## CsBaPO4 [P21/m]
first-order quasi-harmonic phonons in HSE06 (with r2SCAN's k-mesh correction) results
mean linear thermal expansion at 300 K by HSE06: 27.2 10⁻⁶/K
mean Grüneisen parameter at 300 K by HSE06: 1.43
thermal pressure coefficient at 300 K by HSE06: 2.10 MPa/K
Reuss bulk modulus at 300 K by HSE06: 24.1 GPa
heat capacity at constant pressure at 300 K by HSE06: 133.7 J/(mol K)
volume at 300 K with vibrations by HSE06: 21.26 Å³ per atom

## Fe2TiSi [Fm-3m]
first-order quasi-harmonic phonons in HSE06 (with r2SCAN's k-mesh correction) results
mean linear thermal expansion at 300 K by HSE06: 6.1 10⁻⁶/K
mean linear thermal expansion from 300 to 1000 K by HSE06: 7.0 10⁻⁶/K
mean Grüneisen parameter at 300 K by HSE06: 1.52
thermal pressure coefficient at 300 K by HSE06: 4.69 MPa/K
Reuss bulk modulus at 300 K by HSE06: 253.5 GPa
heat capacity at constant pressure at 300 K by HSE06: 83.6 J/(mol K)

## ScSbO4 [Cmmm]
first-order quasi-harmonic phonons in HSE06 (with r2SCAN's k-mesh correction) results
mean linear thermal expansion at 300 K by HSE06: 4.2 10⁻⁶/K
mean linear thermal expansion from 300 to 1000 K by HSE06: 5.6 10⁻⁶/K
mean Grüneisen parameter at 300 K by HSE06: 0.90
thermal pressure coefficient at 300 K by HSE06: 2.28 MPa/K
Reuss bulk modulus at 300 K by HSE06: 179.7 GPa
heat capacity at constant pressure at 300 K by HSE06: 109.8 J/(mol K)

## rutile GeO2 [P42/mnm]
first-order quasi-harmonic phonons in HSE06 (with r2SCAN's k-mesh correction) results
mean linear thermal expansion at 300 K by HSE06: 5.2 10⁻⁶/K
mean linear thermal expansion from 300 to 1000 K by HSE06: 6.8 10⁻⁶/K
mean Grüneisen parameter at 300 K by HSE06: 1.22
thermal pressure coefficient at 300 K by HSE06: 3.67 MPa/K
Reuss bulk modulus at 300 K by HSE06: 232.6 GPa
heat capacity at constant pressure at 300 K by HSE06: 51.0 J/(mol K)
measured: linear thermal expansion coefficient 4.51 10⁻⁶/K (tetragonal, 300 K, directional average), Grüneisen parameter 1.166 (rutile, 293 K, thermal, from Hill average bulk modulus, ultrasonic pulse), bulk modulus 265 GPa (rutile type, K' fixed at 4, high-pressure X-ray diffraction), heat capacity 50.166 J/(mol K) (tetragonal, 298 K)

## ZnTeO4 [P2/c]
first-order quasi-harmonic phonons in HSE06 (with r2SCAN's k-mesh correction) results
mean linear thermal expansion at 300 K by HSE06: 11.6 10⁻⁶/K
mean linear thermal expansion from 300 to 1000 K by HSE06: 13.0 10⁻⁶/K
mean Grüneisen parameter at 300 K by HSE06: 1.55
thermal pressure coefficient at 300 K by HSE06: 4.17 MPa/K
Reuss bulk modulus at 300 K by HSE06: 112.3 GPa
heat capacity at constant pressure at 300 K by HSE06: 111.6 J/(mol K)

## calcite-type InBO3 [R-3c]
first-order quasi-harmonic phonons in HSE06 (with r2SCAN's k-mesh correction) results
mean linear thermal expansion at 300 K by HSE06: 5.1 10⁻⁶/K
mean linear thermal expansion from 300 to 1000 K by HSE06: 6.4 10⁻⁶/K
mean Grüneisen parameter at 300 K by HSE06: 0.98
thermal pressure coefficient at 300 K by HSE06: 2.45 MPa/K
Reuss bulk modulus at 300 K by HSE06: 160.4 GPa
heat capacity at constant pressure at 300 K by HSE06: 79.5 J/(mol K)
measured: bulk modulus 158 GPa (synchrotron powder XRD in a diamond anvil cell at room temperature)

## SmPdSb2 [P4/nmm]
first-order quasi-harmonic phonons in HSE06 (with r2SCAN's k-mesh correction) results
mean linear thermal expansion at 300 K by HSE06: 13.51 10⁻⁶/K
mean linear thermal expansion from 300 to 1000 K by HSE06: 13.6 10⁻⁶/K
mean Grüneisen parameter at 300 K by HSE06: 1.74
thermal pressure coefficient at 300 K by HSE06: 2.96 MPa/K
Reuss bulk modulus at 300 K by HSE06: 70.4 GPa
heat capacity at constant pressure at 300 K by HSE06: 100.8 J/(mol K)

## Sr2CuSi [R3m]
first-order quasi-harmonic phonons in HSE06+D3 (with r2SCAN's k-mesh correction) results
mean linear thermal expansion at 300 K by HSE06: 11.7 10⁻⁶/K
mean linear thermal expansion from 300 to 1000 K by HSE06: 12.2 10⁻⁶/K
mean Grüneisen parameter at 300 K by HSE06: 0.70
thermal pressure coefficient at 300 K by HSE06: 0.93 MPa/K
Reuss bulk modulus at 300 K by HSE06: 25.5 GPa
heat capacity at constant pressure at 300 K by HSE06: 97.2 J/(mol K)

## double perovskite Ca3WO6
first-order quasi-harmonic phonons in HSE06 (with r2SCAN's k-mesh correction) results
mean linear thermal expansion at 300 K by HSE06: 9.9 10⁻⁶/K
mean linear thermal expansion from 300 to 1000 K by HSE06: 11.2 10⁻⁶/K
mean Grüneisen parameter at 300 K by HSE06: 1.46
thermal pressure coefficient at 300 K by HSE06: 3.68 MPa/K
Reuss bulk modulus at 300 K by HSE06: 121.9 GPa
heat capacity at constant pressure at 300 K by HSE06: 200 J/(mol K)

## CaLa2TiO6 [P21/c]
first-order quasi-harmonic phonons in HSE06 (with r2SCAN's k-mesh correction) results
mean linear thermal expansion at 300 K by HSE06: 9.1 10⁻⁶/K
mean linear thermal expansion from 300 to 1000 K by HSE06: 10.3 10⁻⁶/K
mean Grüneisen parameter at 300 K by HSE06: 1.59
thermal pressure coefficient at 300 K by HSE06: 3.95 MPa/K
Reuss bulk modulus at 300 K by HSE06: 142.0 GPa
heat capacity at constant pressure at 300 K by HSE06: 206 J/(mol K)

## anatase HfO2 [I41/amd]
first-order quasi-harmonic phonons in HSE06 (with r2SCAN's k-mesh correction) results
mean linear thermal expansion at 300 K by HSE06: 1.9 10⁻⁶/K
mean linear thermal expansion from 300 to 1000 K by HSE06: 2.9 10⁻⁶/K
mean Grüneisen parameter at 300 K by HSE06: 0.48
thermal pressure coefficient at 300 K by HSE06: 1.07 MPa/K
Reuss bulk modulus at 300 K by HSE06: 191.0 GPa
heat capacity at constant pressure at 300 K by HSE06: 57.3 J/(mol K)
measured: HfO2 (PbCl2 type, Pnma): bulk modulus 340 GPa; HfO2 (monoclinic, P21/c): linear thermal expansion coefficient 5.8 10⁻⁶/K (polycrystal, 298 to 1573 K); HfO2 (phase not stated): heat capacity 60.3 J/(mol K) (298 K)

## β-B2O3 [Cmc21]
first-order quasi-harmonic phonons in HSE06 (with r2SCAN's k-mesh correction) results
mean linear thermal expansion at 300 K by HSE06: 3.4 10⁻⁶/K
mean linear thermal expansion from 300 to 1000 K by HSE06: 6.1 10⁻⁶/K
mean Grüneisen parameter at 300 K by HSE06: 0.73
thermal pressure coefficient at 300 K by HSE06: 1.79 MPa/K
Reuss bulk modulus at 300 K by HSE06: 174.5 GPa
heat capacity at constant pressure at 300 K by HSE06: 55.5 J/(mol K)
measured: bulk modulus 169 GPa (powder, synchrotron X-ray diffraction in a diamond anvil cell); B2O3 (amorphous): Grüneisen parameter 0.35 (293 K); B2O3 (amorphous, glass): linear thermal expansion coefficient 14.93 10⁻⁶/K (293 to 323 K, 0.01 mol% Na2O); B2O3 (phase not stated): heat capacity 62.93 J/(mol K) (298 K)